Calculated properties

B3 Ga1 P4 (P-43m, cubic) / LDA / direction-averaged hole mass m_h (harmonic mean): 0.242 m0
Li8 S3 Se1 (Pm-3m, cubic) / PBE / heat of formation: -1.32 eV atom⁻¹
Ba7 K1 (Im-3m, cubic) / r2SCAN / crystallographic density D_x: 3.13 g/cm3 / cohesive energy per atom: 1.83 eV atom⁻¹
C4 K1 Tl1 (Cmmm, orthorhombic) / r2SCAN+rVV10 / lowest optical phonon frequency at Γ: 28 cm^-1 / maximum zone-center phonon frequency without the nonanalytic correction: 1524 cm^-1
NbW3 (P4/mmm) / r2SCAN / crystallographic density D_x: 16.36 g/cm3 / decomposition energy (negative if stable): 15 meV atom⁻¹ / cohesive energy per atom: 7.63 eV atom⁻¹ / N(E_F): 0.39 per eV per atom
Br1 Ca1 Cl1 O4 (C2, monoclinic) / r2SCAN / crystallographic density D_x: 3.06 g/cm3 / decomposition energy (negative if stable): 355 meV atom⁻¹ / cohesive energy per atom: 3.04 eV atom⁻¹
NiSiTe (F-43m) / PBEsol / heat of formation: 0.01 eV atom⁻¹
delafossite copper(I) gallium oxide, +1% biaxial strain in the (0001) plane / PBEsol / unit-cell parameter a: 3.004 Å / lattice parameter c: 17.07 Å / crystallographic density D_x: 6.174 g/cm3 / mean NN distance: 1.883 Å / minimum first-shell distance around O: 1.844 Å / largest O–ligand distance in the first coordination shell: 2.002 Å; vs observed: unstrained CuGaO2 (R-3m): density = 6.034 g/cm³ (X-ray); unstrained CuGaO2 (delafossite, R-3m): a = 2.98, c = 17.1 Å
B6 Sc2 Zr1 (R-3m, rhombohedral) / PBEsol / longitudinal sound speed in the polycrystalline material: 10.57 km/s / polycrystalline shear wave velocity: 6.943 km/s / Debye temperature Θ_D from the average sound velocity: 1053 K
Al2 Ca1 Ge2 (P-3m1, trigonal) / RPBE / average DOS within approximately ±0.2 eV of the Fermi level: 0.114 states/eV per atom
Mo2 Se3 Te1 (Cm, monoclinic), 2D form, 1 layer / PET-OMat-S+D3(BJ) (machine-learned potential) / cleavage energy: 0.56 J m-2
tin(IV) dichloride difluoride (SnCl2F2) (Immm, orthorhombic) / rev-vdW-DF2 / total magnetic moment per atom: 0.00 μB/atom
tungsten(VI) dioxydibromide (WO2Br2) (Cc, monoclinic) / r2SCAN+rVV10 / low-frequency dielectric constant: 10.5
orthorhombic tungsten monophosphide / PBE / crystallographic density D_x: 12.13 g/cm3 / decomposition energy (negative if stable): 29 meV atom⁻¹ / cohesive energy per atom: 6.32 eV atom⁻¹ / N(E_F): 0.41 per eV per atom; vs observed: density = 12.365 g/cm³ (X-ray)
S1 Se1 Sn1 (Pmn21, orthorhombic), 2D form, 1 layer / PET-OMat-S+D3(BJ) (machine-learned potential) / cleavage energy: 0.34 J m-2
SrCa(CO3)2 (P-1) / r2SCAN / total magnetic moment per atom: 0.00 μB/atom
hexagonal MnFeP, transition: Curie / PBE force theorem, mean field / Curie point from molecular-field theory with force-theorem exchange constants: 1193 K
magnesium chromate(VI) (MgCrO4) (Cmcm, orthorhombic) / r2SCAN+rVV10 / V/N: 11.8 Å3/atom; vs observed: volume = 11.78 Å³/atom (diffraction)
ZnIn2 (Fm-3m), on the lattice of AuIn2 / PBE+SOC / computed VBM–CBM gap: 0.00 eV
LaBi2O4Cl (P4/mmm), on the lattice of YBi2O4Cl / WC / computed VBM–CBM gap: 1.27 eV; vs observed: unstrained LaBi2O4Cl (P21/c): band gap = 2.79 eV (powder, optical absorption edge)
Be2 Tc1 (P-62m, hexagonal) / r2SCAN / crystallographic density D_x: 6.56 g/cm3 / decomposition energy (negative if stable): 146 meV atom⁻¹ / cohesive energy per atom: 4.89 eV atom⁻¹ / N(E_F): 0.58 per eV per atom
tantalum disulphide (TaS2) (R3m, rhombohedral) / r2SCAN / spectral bandwidth of optical hyperbolicity: 0.45 eV / CIELAB chroma C*_ab: 15 / L* value: 59 / colour coordinate a*: 8 / b* color value (+ yellow, − blue): 13 / smallest principal value of ħω_p: 0.63 eV
HfZr2NbN4 (P-6m2) / r2SCAN / computed VBM–CBM gap: 0.00 eV
Hf1 N2 Zr1 (P4/nmm, tetragonal) / PBEsol / bulk modulus B: 276 GPa